DFT results

DFT (PBE) run on FeSiS (P2_1/c, no. 14) finished: modulus of rigidity = 120 GPa, E = 284 GPa
optB88-vdW run on RuIrAgCu (P3m1, no. 156) finished: theoretical band gap Eg = 0.00 eV
DFT (r2SCAN) run on ErNiSb (P4/nmm, no. 129) finished: enthalpy of formation = -0.86 eV atom⁻¹
r2SCAN+rVV10 run on HgTl3 (R-3m) finished: volumetric mass density = 12.11 g/cm^3, formation energy ΔEcp relative to the most competing phases = 27 meV/atom, cohesive energy per atom = 1.94 eV atom⁻¹, density of states at the Fermi level = 0.52 per eV per atom
PET-OMAD-S (machine-learned potential) run on 2H-aluminum nitride, -1% biaxial strain in the (0001) plane finished: E_strained − E_unstrained = 3.033 meV/atom, mean biaxial stress (tension positive) = -4.721 GPa
r2SCAN with spin-orbit coupling run on SnTa2Se4 (R3m, no. 160) finished: Fermi-surface-averaged spin splitting in r²SCAN = 72 meV
MACE-MPA-0 (machine-learned potential) run on cubic perovskite barium zirconate, +1.5% biaxial strain in the (001) plane finished: lowest zone-center optical phonon frequency (negative if imaginary) = 67.98 cm-1
r2SCAN+rVV10 run on CdPbBi2 (P4/mmm, no. 123) finished: magnetic moment per atom = 0.00 Bohr magnetons per atom
DFT (PBEsol) run on dolomite CaMgC2O6 (R-3), at 9 GPa finished: lattice parameter a = 4.748 Å, lattice constant c = 15.05 Å, volumetric mass density = 3.128 g/cm^3, mean nearest-neighbor separation = 1.461 Å, shortest center-to-vertex distance in the Ca coordination polyhedron = 2.298 Å, distance from calcium to the furthest atom in its first coordination sphere = 2.298 Å; vs experimental value: CaMgC2O6 (dolomite, R-3) at ambient pressure: a = 4.807, c = 16.003 Å (single crystal), density = 2.85 g/cm³
DFT (r2SCAN) run on Nb2TcH (I4/mcm, no. 140) finished: theoretical band gap Eg = 0.00 eV
EAM (force field) run on Al2Cu (I4/mmm, no. 139) finished: lowest zone-center optical phonon frequency (negative if imaginary) = 226.8 cm-1
hybrid DFT (HSE06) run on B4P4N4Se3 (P3, no. 143) finished: theoretical min. direct gap = 3.15 eV
DFT (r2SCAN) run on K3Nb3O6(BO3)2 (P31m, no. 157) finished: volume = 13.3 Å3/atom; vs experimental value: volume = 13.16 Å³/atom (diffraction)
DFT (r2SCAN) run on BaPbF4 (R-3m, no. 166) finished: volumetric mass density = 6.28 g/cm^3, formation energy ΔEcp relative to the most competing phases = 6 meV/atom, cohesive energy per atom = 4.76 eV atom⁻¹
DFT (PBE) run on Cd5SeTe4(010) slab (R3m, no. 160), 6.9 Å film finished: surface ionisation energy = 5.36 eV
DFT (r2SCAN) run on HfCo2P2 (Pnma, no. 62) finished: volume = 12.7 Å3/atom